First-principles data

crystal & space group & case & functional & remark & result & measured \\
\hline
orthorhombic O$_9$Te$_2$V$_2$ & Fdd2, No. 43 & - & DFT-r2SCAN & - & vibrational frequency with the highest IR intensity 637 cm-1; intensity of the strongest infrared line 2350 km/mol; combined IR intensity of all vibrational modes 15246 km/mol; highest polar LO phonon frequency 1009 cm-1 & - \\
Nb5Rh4Zn & P4/mmm & - & DFT-r2SCAN & - & electronic density of states at the Fermi level N(E$_F$) 0.75 per eV per atom & - \\
rhombohedral NiO$_3$Pd & R$\bar{3}$, No. 148 & - & r²SCAN+U & - & square root of the c-axis mean-square displacement (MSD) of Ni at 298 K 0.065 Å; Ni RMS displacement ⊥ c at 298 K 0.062 Å; square root of the c-axis mean-square displacement (MSD) of Pd at 298 K 0.053 Å; Pd RMS displacement ⊥ c at 298 K 0.049 Å; square root of the c-axis mean-square displacement (MSD) of O at 298 K 0.071 Å; O RMS displacement ⊥ c at 298 K 0.066 Å & - \\
rhombohedral PdTe & R3m, No. 160 & - & DFT-r2SCAN & - & electronic density of states N(E$_F$) with SO coupling 0.43 per eV per atom & - \\
LaAsS & Pnma & - & r²SCAN + SOC & The undoped crystal's own electrons and holes change the coefficient by 10 μV/K or more up to 10¹⁸ per cm³ at 300 K, up to 10¹⁹ at 600 K and up to 10²⁰ at 900 K, and the second set's often at heavier doping and lower temperature too. Those values, of which some even have their sign reversed, hang on the gap, and on giving electrons and holes the same relaxation time. r2SCAN usually makes a gap too narrow. HSE06 gives these bands a gap of 0.10 eV & thermopower S (undoped, a direction, 300 K) 92 uV/K; thermopower S (undoped, a direction, 600 K) 70 uV/K; undoped b-axis Seebeck coefficient at 300 K -43 uV/K; undoped b-axis Seebeck coefficient at 600 K -58 uV/K; undoped b-axis Seebeck coefficient at 900 K -71 uV/K & - \\
tetragonal SmTe$_2$ & P4/nmm, No. 129 & - & r²SCAN+rVV10 & - & unscreened Drude plasma energy 4.91 eV; lowest bare plasma energy over all polarisations 0.44 eV; lowest plasmon energy 15.86 eV; α$_s$ (opaque sample) 53 %; visible light transmittance of a 10 nm film 60 %; width of the photon-energy range with hyperbolic dispersion 1.20 eV & - \\
amorphous Fe$_{0.4}$Ni$_{0.39}$Hf$_{0.11}$B$_{0.1}$ alloy & - & - & DFT-r2SCAN & a learned potential made the glass; this method failed its lab check & phonon thermal conductivity at 300 K 0.66 W/m·K & - \\
trigonal Fe$_2$O$_9$Sr$_3$Ti & P$\bar{3}$m1, No. 164 & - & r²SCAN+U & - & shear modulus G 105 GPa; Young's modulus 261 GPa; lateral contraction ratio ν 0.24; density ρ 5.41 g/cc; K 169 GPa; universal anisotropy index A^U 0.06 & - \\
CaMgNiGe2 & I-4m2 & - & DFT-r2SCAN & - & average interband contribution to Im(ε) in the 800–2500 nm range 21 & - \\
trigonal CV$_2$ & P$\bar{3}$m1, No. 164 & +3.6% shear strain between [0001] and [1-100] & MACE-MPA-0 (machine-learned potential) & - & wavenumber of the lowest-lying optical phonon at the Brillouin zone centre (negative if imaginary) 182.8 cm-1 & - \\
Mg3Zn4STe6 & R3m & - & DFT-HSE06 & - & calculated VBM–CBM gap 2.32 eV & - \\
monoclinic C$_{24}$H$_{16}$Mo$_3$N$_4$O$_9$ & C2, No. 5 & - & DFT-HSE06 & - & calculated VBM–CBM gap 3.33 eV & - \\
tetragonal H$_6$NbZr$_2$ & I4/mmm, No. 139 & - & DFT-r2SCAN & - & net magnetic moment μ 0.00 Bohr magnetons per atom & - \\
hexagonal Se$_2$Ta & P6$_3$mc, No. 186 & - & r²SCAN+rVV10 & - & unscreened Drude plasma energy 4.28 eV; lowest bare plasma energy over all polarisations 1.55 eV; lowest plasmon energy 20.86 eV; Q$_{LSP}$ (−ε′/ε″) at 633 nm 0.14; α$_s$ (opaque sample) 54 % & Se2Ta (P63/mmc): plasma energy 0.746 eV (single crystal, along c, polarised reflectivity) \\
tetragonal CoNiP & P4/nmm, No. 129 & - & DFT-r2SCAN & - & average volume per atom 10.7 A^3/atom & - \\
cubic AgYZn$_2$ & Fm$\bar{3}$m, No. 225 & - & DFT-r2SCAN & - & elastic constant C$_{11}$ 111 GPa; elastic constant C$_{12}$ 68.8 GPa; elastic constant C$_{44}$ 38.2 GPa & - \\
La3Au2In3 & P-62m & - & DFT-r2SCAN & metallic, and in good metals electrons carry most of the heat & Pugh's ratio B/G 2.89; longitudinal sound velocity v$_L$ 3.30 km s⁻¹; shear-wave speed c$_s$ 1.60 km s⁻¹; v$_m$ 1.80 km s⁻¹; T$_{Debye}$ 177 K; κ$_{min}$ 0.39 W/m·K & - \\
monoclinic Br$_2$O$_2$Sr$_2$Zn & C2/m, No. 12 & - & DFT-r2SCAN & - & wavenumber of the lowest-lying optical phonon at the Brillouin zone centre (negative if imaginary) 61.12 cm-1; relative permittivity ε$_r$ (electronic contribution, averaged over directions) 3.500; long-wavelength index of refraction (isotropic average) 1.871 & - \\
monoclinic In$_2$S$_5$ & Cc, No. 9 & at 300 K & r²SCAN+rVV10 & - & median group velocity of heat-carrying phonons along the direction of lowest thermal conductivity 1.3 km s⁻¹; median relaxation time of heat-carrying phonons along the lowest-κ direction 8.8 ps & - \\
monolayer GaS on 1T-TaSe2 & - & - & r²SCAN+rVV10 & - & rigid work of separation 0.261 J/m2; equilibrium interlayer distance d$_{eq}$ 3.331 Å; work function Φ of the contact 4.843 eV & - \\
Au(100)/Ba$_3$P$_{14}$(010) interface & - & - & r²SCAN+rVV10 & - & smallest cross-interface atomic separation 2.31 Å; potential step due to the interface dipole 0.669 eV & - \\
cubic AlNiY$_4$ & F$\bar{4}$3m, No. 216 & - & DFT-r2SCAN & - & B$_0$ 61 GPa & - \\
tetragonal AlGaOSc$_6$ & P4$_2$/mmc, No. 131 & - & DFT (LDA) & doubtful: it includes the strain energy of another functional's geometry & E$_{form}$ -1.07 eV per atom & - \\
amorphous HfZnO$_3$/4H-SiC heterojunction & - & - & r²SCAN with hybrid band edges & a learned potential made the glass; this method failed a lab check: barrier for electrons & conduction band offset (barrier for electrons) -0.106 eV & - \\
monoclinic Mn$_2$W & C2/m, No. 12 & - & DFT-PBEsol & - & E$_{form}$ 0.12 eV per atom & - \\
hexagonal BaIn$_2$Rh$_3$ & P6/mmm, No. 191 & - & DFT-r2SCAN & - & electronic density of states at the Fermi level N(E$_F$) 0.52 per eV per atom & - \\
Rb2Hg3UBr6 & C2/m & - & r²SCAN+rVV10 & - & energy above the convex hull 138 meV/atom; atomization energy per atom 2.82 eV per atom; density ρ 5.42 g/cc & - \\
trigonal AcBe$_2$H$_8$Na & P$\bar{3}$, No. 147 & - & DFT-r2SCAN & - & electron effective mass 2.40 m_0 & - \\
type-I clathrate Ba$_4$Cu$_3$Ge$_{20}$ & - & - & DFT-r2SCAN & - & elastic constant C$_{11}$ 98.9 GPa; elastic constant C$_{12}$ 47.9 GPa; elastic constant C$_{44}$ 39.0 GPa & - \\
C15 Laves phase CeMg$_2$ & - & - & DFT-r2SCAN & - & E$_{form}$ -0.07 eV per atom & - \\
tetragonal AgTbTe$_2$ & P$\bar{4}$2$_1$m, No. 113 & - & PET-OMat-S (machine-learned potential) & - & average volume per atom 30.1 A^3/atom & - \\
orthorhombic AsCaHNiO$_5$ & P2$_1$2$_1$2$_1$, No. 19 & - & r²SCAN+U & without LO-TO splitting & highest optical phonon frequency at Γ 3508 cm-1 & - \\